First-principles data

When Mg₂AgAl (Amm2) is calculated with DFT (r2SCAN), the average QTAIM atomic volume of Mg is 7.1 Å^3, the average QTAIM atomic volume of Ag is 33.0 Å^3 and the average QTAIM atomic volume of Al is 28.6 Å^3.
When a dilute Rh solute in Ta4C3N (Pm-3m) is calculated with DFT (r2SCAN) (remark: it replaces Ta; with a chemical potential of -1.38 eV for the replaced atom), the solution enthalpy referenced to the pure solute element is 1.78 eV.
We ran r²SCAN+rVV10 on InGeS₃ (P3̄1m) (calculated at 600 K) and found that its median group velocity of heat-carrying phonons along the direction of highest thermal conductivity is 2.5 km/s and its median phonon lifetime (heat-carrying modes, κ_max direction) is 7.0 ps.
We ran hybrid DFT (HSE06) on Bᵢ migration in silicon nitride (β-phase, singly positive) (remark: this method missed its lab check) and found that its diffusion barrier along [0 0 1] is 1.11 eV.
When strontium selenite (P2₁/c) is calculated with r²SCAN+rVV10 (remark: without LO-TO splitting), the top zone-centre optical mode is 799 1/cm.
We ran hybrid DFT (HSE06) on a Br substitutional on Se in BaB₂Se₄ (Cc) (position 4a, x/a = 0.1, y/b = 0.22, z/c = 0.53) and found that its (+1/0) charge transition level above the VBM is 2.31 eV, its (+1/0) charge transition level below the CBM is 0.62 eV, its (0/−1) charge transition level above the VBM is 2.82 eV and its (0/−1) charge transition level below the CBM is 0.10 eV.
We ran DFT (PBEsol) on Tm₃Sb (P4₂/n) and found that its compression modulus is 65 GPa.
When CuBS₂ (P2₁) (+1.5% [001] uniaxial strain, lateral dimensions fixed) is calculated with PBEsol+D3, the calculated band gap is 1.26 eV. Measurements on CuBS2 (I-42d) find an optical gap of 3.61 eV (at an unstated temperature, by diffuse reflectance, on a powder).
We ran DFT (r2SCAN) on Mn₃Ir (P6₃/mmc) and found that its magnetization allowing for noncollinear spins is 0.00 T and its energy gain of the most stable spin configuration, collinear or otherwise, over ferromagnetic alignment is 390 meV per magnetic atom.
We ran r²SCAN + SOC on CB electrons in lead zirconate (Cm) and found that its maximum PF/τ at 300 K is 2.7 ×10¹⁰ W/(m K² s), its maximum PF/τ at 600 K is 9.1 ×10¹⁰ W/(m K² s) and its maximum PF/τ at 900 K is 20 ×10¹⁰ W/(m K² s).
When NaSc₂I₆ (P3̄1c) is calculated with r²SCAN+rVV10, the net spin moment is 0.00 μB/atom.
We ran DFT (r2SCAN) on VPt₉Ga₂ (P4/mmm) and found that its average QTAIM atomic volume of V is 8.9 Å^3, its average QTAIM atomic volume of Pt is 16.5 Å^3 and its average QTAIM atomic volume of Ga is 10.4 Å^3.